Simulation summary

According to DFT-r2SCAN, monoclinic AlPtIrMn₂Si(2 0 1) [P2₁/m, monoclinic] has a work function of 4.40 eV.
According to DFT-HSE06, the (001) surface of Ru4Ni3 [C2/m] (15.2 Å film) has a work function of 4.77 eV.
At the mBEEF level, the (0 0 1) face of orthorhombic magnesium palladium arsenide (MgPd₂As) [Cmcm, orthorhombic] (10.8 Å thick film) shows a work function of 4.00 eV.
According to DFT-HSE06, cubic ReSeTe(0 0 1) [F-43m, cubic] (10.2 Å thick film) has a work function of 4.64 eV.
At the DFT-r2SCAN level, the (1 1 0) face of cubic yttrium indium oxide (Y₆In₂O) [Fm-3m, cubic] (outermost layer half a plane of Y, subsurface Y₂In₂O) shows a work function of 2.77 eV.
According to DFT-r2SCAN, nickel(1 0 0) has a work function of 4.96 eV. In the lab, it shows a work function of 5.22 eV ((100) face, photoelectric).
According to DFT-r2SCAN, orthorhombic Ti-Mo compound Ti₃Mo(1 1 0) [Imma, orthorhombic] (9.0 Å thick film) has a work function of 4.43 eV.
At the DFT-r2SCAN level, the (2 1 1) face of orthorhombic yttrium palladium silicide (YPd₂Si) [Pnma, orthorhombic] shows a work function of 3.97 eV.
According to DFT-r2SCAN, the (001) surface of ThPt2 [I4/mmm] has a work function of 3.59 eV.
At the rMS-RPBEl level, the (110) surface of Sc3AgIn2 [P4/mmm] (7.1 Å film) shows a work function of 3.68 eV.
At the DFT (LDA) level, tetragonal Sr-Au-Zn-In compound SrAu₄ZnIn(1 0 0) [I-4m2, tetragonal] (10.6 Å thick film) shows a work function of 4.78 eV.
According to DFT-r2SCAN, the (10-11) surface of Hf2Hg [P63/mmc] has a work function of 4.03 eV.
According to DFT-r2SCAN, orthorhombic ruthenium monophosphide(0 1 1) [Pnma, orthorhombic] (outermost layer P, subsurface Ru) has a work function of 5.25 eV.
At the r2SCAN+D3(BJ)-ATM level, monoclinic Ag-Cu-Au-Sn compound AgCu₃Au₄Sn₄(0 1 0) [C2/m, monoclinic] (19.6 Å thick film) shows a work function of 4.65 eV.
According to DFT-PBEsol, the (10-10) surface of LaCuGa [P-62m] (6.1 Å film) has a work function of 2.64 eV.
According to DFT-r2SCAN, the (10-10) face of hexagonal scandium rhodium phosphide (ScRh₆P₄) [P-6, hexagonal] (outermost layer Rh, subsurface Rh and P) has a work function of 4.71 eV.
According to DFT-r2SCAN, monoclinic Mg-Pt-Ga compound Mg₄Pt₂Ga₃(1 0 0) [C2/m, monoclinic] (13.6 Å thick film) has a work function of 3.13 eV.
At the r2SCAN+SOC level, rhombohedral La-Pt-Pd compound La₂PtPd(11-20) [R-3m, rhombohedral] (8.4 Å thick film) shows a work function of 3.22 eV.
At the DFT-r2SCAN level, a film with its surfaces parallel to the (010) planes of AlIn₂NiIr₂Ti₃ (≈13-Å-thick layer with the outermost In substituted by Mg, indices in the ordered crystal's lattice basis) shows a work function of 4.19 eV.
According to DFT-r2SCAN, the (1 1 0) face of tetragonal magnesium cobalt rhodium boride (Mg₂CoRh₅B₂) [P4/mbm, tetragonal] (outermost layer half a plane of Co, subsurface MgRh₂) has a work function of 4.40 eV.
At the DFT-r2SCAN level, the (101) surface of Ni3Pt [I4/mmm] (ending in half a plane of Ni over Ni and Pt) shows a work function of 4.49 eV.
At the DFT-r2SCAN level, hexagonal Ta-Ni compound Ta₄Ni₃(10-13) [P6/mmm, hexagonal] (treated as non-magnetic) shows a work function of 4.14 eV.
At the DFT-r2SCAN level, CaCu5-type Pt₅Nd(0001) (outermost layer 3 Pt, subsurface NdPt₂) shows a work function of 5.46 eV.
According to DFT-HSE06, the (100) surface of LaPdMnGe2 [I-4m2] (6.4 Å film) has a work function of 3.75 eV.